{"compound": "Fe3CoNi2", "space_group": "Pmmm", "method": "MEAM (force field)", "volume [Å³ per atom]": 11.5}
{"compound": "Rh2Pd", "space_group": "P-3m1", "method": "r2SCAN", "volume [Å³ per atom]": 14.1}
{"compound": "ErCuS2", "space_group": "Pnma", "method": "r2SCAN", "volume [Å³ per atom]": 20.2, "lab value": "volume = 20.58 Å³/atom (diffraction)"}
{"compound": "Cs2YbCl4", "space_group": "I4/mmm", "system": "ε_biax = +1.5% in the (001) plane", "method": "r2SCAN50", "volume [Å³ per atom]": 37.2}
{"compound": "MnS2", "space_group": "Pa-3", "method": "LDA", "volume [Å³ per atom]": 13.1}
{"compound": "Cd2SeS", "space_group": "Cmmm", "method": "B1WC", "volume [Å³ per atom]": 27.6}
{"compound": "Pd2Au3In2", "space_group": "C2/m", "method": "r2SCAN", "volume [Å³ per atom]": 17.6}
{"compound": "CdSb2O4", "space_group": "P42/mbc", "method": "r2SCAN", "volume [Å³ per atom]": 17.9}
{"compound": "C22H18Cl2N2Pd", "space_group": "P-1", "method": "r2SCAN+rVV10", "volume [Å³ per atom]": 10.6, "lab value": "volume = 10.53 Å³/atom (200 K, diffraction)"}
{"compound": "AlTi4Se8", "space_group": "F-43m", "method": "r2SCAN", "volume [Å³ per atom]": 22.2}
{"compound": "La3Y2NbN6", "space_group": "C2/m", "method": "r2SCAN", "volume [Å³ per atom]": 15.3}
{"compound": "Rb4PuF10", "space_group": "C2/m", "method": "r2SCAN+U", "volume [Å³ per atom]": 19.7}
{"compound": "SrMgCoF6", "space_group": "P-31c", "method": "r2SCAN+U", "volume [Å³ per atom]": 14.0}
{"compound": "AlB2-type USi2", "method": "r2SCAN", "volume [Å³ per atom]": 18.6, "lab value": "volume = 20.08 Å³/atom (diffraction)"}
{"compound": "NiPd6Au", "space_group": "P4/mmm", "method": "r2SCAN", "volume [Å³ per atom]": 14.8}
{"compound": "C7H8S3", "space_group": "P212121", "method": "r2SCAN+rVV10", "volume [Å³ per atom]": 11.1}